Reported measurements

- Li3Hg (Fm-3m, 16 atoms per cell, diffraction): unit cell volume (measured) 282.4 Å³
- CeNiGe (Pnma, 12 atoms per cell, diffraction): unit cell volume (measured) 226 Å³
- ZnCdC4(SN)4 (I-4, 28 atoms per cell, X-ray diffraction): unit cell volume (measured) 542.6 Å³
- PbC2S2N2 (C2/c, 28 atoms per cell, diffraction): unit cell volume (measured) 521.3 Å³